Values from experiment

compound & method & conventional cell volume [Å³] \\
\hline
H3C2OF2 (P21/c, 64 atoms per cell, 200 K, diffraction) & experiment & 578 \\